{"formula": "BaRhAg2In4", "sg": "#166", "xc": "PBEsol", "second-order elastic constant C33 [GPa]": 71.56, "second-order elastic constant C44 [GPa]": 27.30, "VRH Poisson's ratio": 0.325, "v_L (polycrystal) [km s⁻¹]": 3.383, "transverse acoustic velocity v_T in polycrystalline form [km s⁻¹]": 1.724, "Θ_D (elastic) [K]": 200.7}
{"formula": "B3PSb2", "sg": "P3m1", "xc": "PET-OMat-S+D3(BJ) (machine-learned potential)", "frequency of the lowest Γ-point optical mode (negative values denote imaginary frequencies) [cm^-1]": 60.11}
{"formula": "CaLaAl3O7", "sg": "#35", "xc": "r2SCAN", "ion-clamped dielectric constant": 3.13, "ionic dielectric constant": 8.47, "refractive index n": 1.77, "Δn": 0.038, "reflectivity below the band gap": 0.077, "electronic polarisability [Å³ per formula unit]": 15.5}
{"formula": "Pm-3m LaSn3(111) on P-3m1 Ag2BaS2(0001)", "xc": "r2SCAN+rVV10", "remark": "this method failed a lab check: work of separation", "work of separation [J/m2]": 0.98}
{"formula": "Ca6PdIn5", "sg": "#71", "xc": "r2SCAN", "shear modulus [GPa]": 19.6, "E-modulus [GPa]": 50.7, "lateral contraction ratio ν": 0.29, "ρ [g/cm³]": 4.71, "bulk modulus −V(∂P/∂V) [GPa]": 40.8, "elastic anisotropy (universal index)": 3.7}
{"formula": "Sr3PtSn3", "sg": "#12", "xc": "r2SCAN", "net magnetic moment μ [Bohr magnetons per atom]": 0.0}
{"formula": "NiSnTeO6", "sg": "#163", "case": "at 300 K", "xc": "r2SCAN+U", "third-order force as a percentage of the second-order force for classical thermal displacements": 13, "Γ_4ph as a percentage of Γ_total for heat-carrying phonons": 2, "percentage of lattice thermal conductivity from wave-like tunnelling": 2}
{"formula": "CaCuO2", "sg": "P4/mmm", "case": "+2% uniaxial strain along [100], other dimensions held", "xc": "PBEsol", "remark": "without LO-TO splitting", "highest phonon wavenumber at q = 0 (without LO–TO splitting) [cm^-1]": 594, "experimental value": "CaCuO2 (infinite-layer, P4/mmm): highest zone-centre phonon = 573 cm⁻¹ (film, 300 K, infrared reflectivity)"}
{"formula": "Ce2PaO6", "sg": "#164", "xc": "r2SCAN", "volume [Å3/atom]": 14}
{"formula": "Pb5SnSe6", "sg": "#38", "case": "freestanding sheet, 2 layers", "xc": "BEEF-vdW", "remark": "doubtful", "surface electron affinity [eV]": 3.3}
{"formula": "CdNbIr2", "sg": "#123", "xc": "PBEsol", "density of states N(E) averaged over approximately E_F ± 0.2 eV [states/eV per atom]": 0.705, "⟨v_F⟩ [10⁵ m/s]": 5.426, "G_H [GPa]": 74.78, "aggregate Young's modulus Y (VRH) [GPa]": 199.7, "second-order elastic constant C11 [GPa]": 289.4, "second-order elastic constant C12 [GPa]": 128.6}
{"formula": "Y6CTe3Se2", "sg": "#12", "xc": "r2SCAN+rVV10", "bare conduction-electron plasma energy E_p [eV]": 3.21, "lowest bare plasma energy over all polarisations [eV]": 2.42, "position of the lowest plasmon resonance [eV]": 16.17, "α_s (opaque sample) [%]": 62, "fraction of daylight transmitted by a 10-nm-thick film [%]": 59, "spectral width of the hyperbolic regime [eV]": 0.10}